Q: What volume of the conventional unit cell has been measured for TbBi (NaCl type, Fm-3m, Z = 4)?
A: 247.2 Å³.

Q: What volume of the conventional unit cell has been measured for TlHgAs3S6 (P21/c, Z = 4, diffraction)?
A: 1084 Å³.

Q: What volume of the conventional unit cell has been measured for Cs2CuCl4 (orthorhombic, Pnma, Z = 4, 0.3 K, Pnma setting, quoted from earlier diffraction work)?
A: 891.4 Å³.

Task: give the experimental result for CeP (NaCl type, Fm-3m, Z = 4).
Answer: volume of the conventional unit cell 205.1 Å³

Task: give the experimental result for SnP3 (SnP3 type, R-3m, 24 atoms per cell, hexagonal axes).
Answer: volume of the conventional unit cell 495.6 Å³

Task: give the experimental result for URu2Si2 (I4/mmm, Z = 2).
Answer: volume of the conventional unit cell 163.2 Å³

Task: give the experimental result for Fe7P6H4O24 (P-1, 41 atoms per cell, 293 K, diffraction).
Answer: volume of the conventional unit cell 430.3 Å³

Task: give the experimental result for Ca (β, hcp, P63/mmc, 2 atoms per cell).
Answer: volume of the conventional unit cell 86.85 Å³

Task: give the experimental result for Sr (β, bcc, Im-3m, 2 atoms per cell, phase stable above 547 C).
Answer: volume of the conventional unit cell 115.5 Å³

Q: What volume of the conventional unit cell has been measured for MgC2 (tetragonal, P42/mnm, Z = 2)?
A: 77.14 Å³.

Task: give the experimental result for K3DyV2O8 (P-3m1, Z = 1, 293 K, diffraction).
Answer: volume of the conventional unit cell 229.4 Å³

Task: give the experimental result for YbB12 (Fm-3m, 52 atoms per cell, 140 K, diffraction).
Answer: volume of the conventional unit cell 414.9 Å³

Q: What volume of the conventional unit cell has been measured for C9H7N2O (P-1, Z = 2, 293 K, diffraction)?
A: 365.4 Å³.

Q: What volume of the conventional unit cell has been measured for AgInTe2 (I-42d, 16 atoms per cell)?
A: 518.3 Å³.

Q: What volume of the conventional unit cell has been measured for LuBe13 (Fm-3c, Z = 8)?
A: 1052 Å³.

Task: give the experimental result for LiCo2Ge (Fm-3m, 16 atoms per cell, diffraction).
Answer: volume of the conventional unit cell 182.6 Å³

Task: give the experimental result for Zr2Na(PO4)3 (rhombohedral, R-3c, hexagonal axes, 108 atoms per cell).
Answer: volume of the conventional unit cell 1516 Å³

Task: give the experimental result for TiO2 (I41/amd, Z = 4, diffraction).
Answer: volume of the conventional unit cell 136.3 Å³

Q: What volume of the conventional unit cell has been measured for Ce2In (P63/mmc, Z = 2, powder)?
A: 185.2 Å³.

Q: What volume of the conventional unit cell has been measured for ZrNiSn (F-43m, 12 atoms per cell, diffraction)?
A: 228.4 Å³.

Task: give the experimental result for Sb2S3 (Pnma, Z = 4, diffraction).
Answer: volume of the conventional unit cell 486.5 Å³

Q: What volume of the conventional unit cell has been measured for Li2PtF6 (trirutile, P42/mnm, Z = 2)?
A: 197.6 Å³.

Q: What volume of the conventional unit cell has been measured for Li3FeN2 (Ibam, 24 atoms per cell, powder, X-ray diffraction)?
A: 225.9 Å³.

Task: give the experimental result for ScSb (NaCl type, Fm-3m, 8 atoms per cell, X-ray diffraction).
Answer: volume of the conventional unit cell 199 Å³

Q: What volume of the conventional unit cell has been measured for Sb2Te3 (R-3m, hexagonal axes, 15 atoms per cell, diffraction)?
A: 468.7 Å³.

Q: What volume of the conventional unit cell has been measured for Ti3SiC2 (P63/mmc, Z = 2, diffraction)?
A: 144.7 Å³.

Task: give the experimental result for LuAsO4 (zircon, I41/amd, 24 atoms per cell).
Answer: volume of the conventional unit cell 300.7 Å³

Q: What volume of the conventional unit cell has been measured for C10H10S (P-1, Z = 2, 300 K, diffraction)?
A: 421.4 Å³.

Q: What volume of the conventional unit cell has been measured for AsCS3BrNF6 (P-1, 26 atoms per cell, 198 K, diffraction)?
A: 455.2 Å³.

Q: What volume of the conventional unit cell has been measured for PuIr2 (Fd-3m, 24 atoms per cell, diffraction)?
A: 424.9 Å³.

Q: What volume of the conventional unit cell has been measured for K2Mo2O7 (P-1, 22 atoms per cell, diffraction)?
A: 347.3 Å³.

Q: What volume of the conventional unit cell has been measured for LiVCuO4 (Imma, 28 atoms per cell, diffraction)?
A: 287.3 Å³.